First-principles data

Na5Ca2N (R-3m) | r²SCAN | cell volume per atom 31.5 Å³ per atom
PdSn (P63/mmc) | r²SCAN | cell volume per atom 20.1 Å³ per atom [observed: PdSn (Pnma): volume = 18.74 Å³/atom (diffraction)]